DFT-HSE06 run on Mn₂InPaO₆ (R3, #146) finished: max abs(m) in Mn atomic spheres = 4.17 μ_B
DFT-HSE06 run on Y4Al2O9 (P21/c), Mg on Al's site, site 4e at 0.35 0.68 0.89 finished: charge-state transition level (−1/+1) referenced to the VBM = 1.15 eV, charge-state transition level (−1/+1) under the CBM = 4.89 eV
HSE06+BSE run on NO2 (P-1), at 6 GPa finished: exciton binding energy (lowest direct state) = 2.933 eV
r2SCAN+rVV10 run on melt-quenched amorphous Sb₄₈Te₂₉Se₂₃ (remark: a learned potential made the glass) finished: ε_∞ = 17.6, ε(0) = 50.4
DFT-r2SCAN run on Sr3LaAl3TaO12 (Amm2) finished: ρλ along the worst axis = 58.1 ×10⁻¹⁶ Ω m², current spin polarization = -96 %
DFT-r2SCAN run on Y₂CrS₄ (Pca2₁, #29) finished: bulk modulus divided by modulus of rigidity = 1.95, compressional wave velocity = 5.65 km s⁻¹, shear sound velocity = 3.12 km s⁻¹, average sound velocity = 3.47 km s⁻¹, θ_Debye = 373 K, amorphous limit of the lattice thermal conductivity = 0.86 W/(m K)
r2SCAN+rVV10 with HSE06 band edges run on Ibam SiS₂ (100)/Cmcm MgTi₂O₅ (001) interface finished: valence band lineup (SiS₂ measured from MgTi₂O₅) = -0.93 eV, conduction band lineup (SiS₂ measured from MgTi₂O₅) = -1.50 eV
r2SCAN+rVV10 run on Ba₃SnBr₂ (Immm, #71) finished: average Bader volume per Ba atom = 31.8 Å3, average Bader volume per Sn atom = 62.6 Å3, average Bader volume per Br atom = 42.6 Å3
r2SCAN+U run on Ba2La2CoTe2O12 (R-3) finished: net magnetization = 0.0 μ_B/atom [observed: saturation moment per atom = 0.1105 μB (powder, in a saturating field, 1.3 K, pulsed-field magnetisation)]
r2SCAN with HSE06 band edges run on PbFCl-type NdSF, fluorine on the sulfur site, growth conditions giving the lowest defect formation energy (remark: further charges may be stable) finished: E_form at the VBM (q = +1) = -1.73 eV, E_form at the VBM (q = 0) = 0.40 eV
r2SCAN+U run on CeCd₂MnO₆ (P2₁/c, #14) finished: Néel temperature T_N = 7.0 K, mean-field critical temperature = 12 K, T_CW = -22 K, magnon energy bandwidth = 3.3 meV, maximum magnon velocity = 2.0 km s⁻¹, minimum spin-wave velocity = 0.45 km s⁻¹
r2SCAN+rVV10 run on Tl₂CeNp₂S₆ (C2/m, #12) finished: m_e* = 1.40 m0
DFT-r2SCAN run on TmRh₂Ge₂ (I4/mmm, #139) finished: electric field gradient (EFG) V_zz at rhodium nuclei = -1.55 ×10²¹ V/m², EFG asymmetry (Rh) = 0.00, electric field gradient (EFG) V_zz at germanium nuclei = 2.84 ×10²¹ V/m², EFG asymmetry (Ge) = 0.00, Ge quadrupolar coupling constant C_Q (absolute value) = 13.5 MHz, maximum germanium nuclear quadrupole resonance (NQR) frequency = 2.25 MHz
DFT-HSE06 run on I-42d ZnSnP₂ (110)/P-4m2 AlInP₂ (112) [zincblende (110)] interface, fit 2 (remark: not checked against measurements) finished: valence band lineup (ZnSnP₂ measured from AlInP₂) = 0.29 eV, conduction band lineup (ZnSnP₂ measured from AlInP₂) = -0.17 eV
r2SCAN+rVV10 with HSE06 band edges run on MoSSe on In2Se3-oct finished: conduction band lineup (MoSSe measured from In₂Se₃-oct) = 1.53 eV
r2SCAN with spin–orbit coupling run on BiGeF₅ (P1, #1), mobile holes (h⁺) (remark: The holes are so heavy that they may hop rather than move in bands, which the calculation assumes) finished: Seebeck coefficient S at T = 300 K and doping concentration 1e+18 cm⁻³ = 704 μV/K, Seebeck coefficient S at T = 300 K and doping concentration 1e+19 cm⁻³ = 506 μV/K, Seebeck coefficient S at T = 300 K and doping concentration 1e+20 cm⁻³ = 312 μV/K, Seebeck coefficient S at T = 300 K and doping concentration 1e+21 cm⁻³ = 139 μV/K